| compound | space group | system | theory | result | experiment |
|---|---|---|---|---|---|
| Fr3LaP2O8 | P-3m1, trigonal | - | DFT (r2SCAN) | VB1–VB2 splitting 0.00 eV | - |
| CuRuTaO6 | Pc | - | r²SCAN+U | O 2p PDOS per atom integrated over occupied states 4.9; band center ε_2p − E_VBM of occupied O states -3.32 eV | - |
| bismuth nickel manganese oxide | P21/c, monoclinic | - | r²SCAN+U | crystal density 8.99 g cm⁻³; energy relative to competing phases 19 meV atom⁻¹ | - |
| MoCo2Si3 | P-4m2, tetragonal | - | DFT-PBEsol | formation energy from the elements -0.48 eV/atom | - |
| TiMgLaN3 | C2/c, monoclinic | - | DFT (r2SCAN) | computed minimum direct band gap 1.15 eV | - |
| VGa3O7 | R3m, rhombohedral | -1% biaxial strain in the (11-20) plane | DFT (r2SCAN) | computed band gap Eg 3.71 eV | - |
| SrGeTeO6 | P312, trigonal | at 300 K | DFT (r2SCAN) | median group speed of heat-carrying modes in the direction of best heat conduction 2.5 km/s; κ-weighted median phonon lifetime for transport along the most conductive direction 12 ps | - |
| palladium(II) iodate | Pbca, orthorhombic | on the r2SCAN+rVV10 structure | LAK | computed band gap Eg 1.57 eV | - |
| Gd11Y5O24 | C2 | - | r²SCAN and HSE06 | optical permittivity ε_opt 3.68; ionic dielectric constant 9.90; optical index n 1.92; double refraction 0.001; reflectivity below the band gap 0.099; electronic dipole polarizability 69.8 Å³ per formula unit | - |
| ordered Na1.5Li1.5AlF6 | Ia-3d, cubic | - | DFT (r2SCAN) | pressure derivative of the band gap 104 meV/GPa; computed band gap volume deformation potential -5.48 eV; computed change in the smallest direct energy gap per unit volumetric strain -5.84 eV; bulk modulus B 52.9 GPa | - |
| CuCoY2C | P4/mmm, tetragonal | - | DFT (r2SCAN) | density of states at the Fermi level 0.42 per eV per atom | - |
| Bi6NpO12 | R-3 | - | hybrid DFT (HSE06) | volume 16.5 Å^3/atom | - |
| Mg3Rb4Cl10 | I4/mmm, tetragonal | - | hybrid DFT (HSE06) | computed band gap Eg 6.00 eV | - |
| InZnMg2 | Pmmm, orthorhombic | - | DFT (r2SCAN) | ε2^inter(3 eV) 6.2; ε2^inter(5 eV) 1.3 | - |
| divanadium pentoxide | P-1, triclinic | - | HISS+SOC | computed band gap Eg 3.92 eV | V2O5 (orthorhombic Pmmn): optical gap 2.08 eV (powder, 300 K, UV-vis diffuse reflectance) |
| P4/nmm BiOF(001) on P21 HfZrO4(001) [ferroelectric hafnia (100)] | - | - | r²SCAN+rVV10 | work per unit area to separate the interface into two free surfaces 1.13 J/m2; minimum distance across the interface d_min 2.24 Å; interface dipole potential -1.52 eV | - |